Table 8. Electron affinity of some elements
Element	EA (eV)
manganese	unbound
iron	0.15